Calculated properties

When Hf4CN3 in Pm-3m, #221 is calculated with PET-OMAD-S (machine-learned potential), the lowest zone-center optical phonon frequency (negative if imaginary) is 147.0 cm^-1, the coefficient of linear expansion at 300 K averaged over the three principal axes is 6.156 ×10⁻⁶ K⁻¹, the Grüneisen constant γ at 300 K is 1.730, the heat capacity at constant pressure (300 K) is 156.32 J/(mol K) and the S at 298.15 K is 170.56 J/(mol K).
When YTiNbO6 (yttrium titanium niobium oxide) in P21/c, #14 is calculated with a learned potential, harmonic, at constant volume, on a structure that the potential relaxed and DFT didn't, the constant-volume heat capacity CV at 298 K (MLIP, harmonic approximation) is 167.4 J/(mol K).
We ran DFT-PBEsol on hexagonal HfB2 and found that its S at 298.15 K is 41.70 J/(mol K). As measured, it has a standard entropy of 10.2 cal/(mol K) (298 K).
When the Na-Pb compound NaPb3 in Pm-3m, #221 is calculated with DFT-PBEsol, the lowest zone-center optical phonon frequency (negative if imaginary) is 52.58 cm^-1, the coefficient of linear expansion at 300 K averaged over the three principal axes is 23.82 ×10⁻⁶ K⁻¹, the Grüneisen constant γ at 300 K is 1.910, the heat capacity at constant pressure (300 K) is 103.76 J/(mol K) and the S at 298.15 K is 218.96 J/(mol K).
We ran PET-OMAD-S (machine-learned potential) on PtIn2 in Fm-3m and found that its lowest zone-center optical phonon frequency (negative if imaginary) is 134.9 cm^-1, its coefficient of linear expansion at 300 K averaged over the three principal axes is 12.44 ×10⁻⁶ K⁻¹, its Grüneisen constant γ at 300 K is 1.966, its heat capacity at constant pressure (300 K) is 74.55 J/(mol K) and its S at 298.15 K is 129.75 J/(mol K).
When CsCl-type PdIn is calculated with PET-MAD, by thermodynamic integration, the melting temperature from a universal interatomic potential is 1198 K, the uMLIP-predicted latent heat of melting is 27.2 kJ/mol and the solid-to-liquid volume change predicted by a foundation-model potential is 8.0 %. Measurements on it find a melting point of 1558 K.
We ran a learned potential, quasi-harmonic to first order, at constant pressure, on a structure that the potential relaxed and DFT didn't on the Ba-Sr-Pt compound BaSrPt in R3m, #160 and found that its MLIP-predicted specific heat at constant pressure at 300 K is 74.4 J/(mol K).
When LaCo2NiB2 (lanthanum cobalt nickel boride) in Cmmm, #65 is calculated with PBEsol, harmonic, at constant volume, the constant-volume heat capacity at 298 K (PBEsol, harmonic approximation) is 126.0 J/(mol K).
When fluorite-type ScH2 in Fm-3m, #225 is calculated with PET-OMAD-S (machine-learned potential), the lowest zone-center optical phonon frequency (negative if imaginary) is 1046 cm^-1, the coefficient of linear expansion at 300 K averaged over the three principal axes is 7.183 ×10⁻⁶ K⁻¹, the Grüneisen constant γ at 300 K is 1.088, the heat capacity at constant pressure (300 K) is 30.27 J/(mol K) and the S at 298.15 K is 28.023 J/(mol K).
When In2PSb in P-4m2, #115 is calculated with DFT-PBEsol, the lowest zone-center optical phonon frequency (negative if imaginary) is 46.78 cm^-1, the coefficient of linear expansion at 300 K averaged over the three principal axes is 4.848 ×10⁻⁶ K⁻¹, the Grüneisen constant γ at 300 K is 0.583, the heat capacity at constant pressure (300 K) is 94.32 J/(mol K) and the S at 298.15 K is 154.96 J/(mol K).
When PaAs in Fm-3m is calculated with PBEsol, quasi-harmonic to first order, at constant pressure, the constant-pressure heat capacity at 300 K calculated with PBEsol is 50.0 J/(mol K).
When SrGaSiH in P3m1, #156 is calculated with PET-OMAD-S (machine-learned potential), the coefficient of linear expansion at 300 K averaged over the three principal axes is 18.08 ×10⁻⁶ K⁻¹, the Grüneisen constant γ at 300 K is 1.508, the heat capacity at constant pressure (300 K) is 77.32 J/(mol K) and the S at 298.15 K is 103.80 J/(mol K).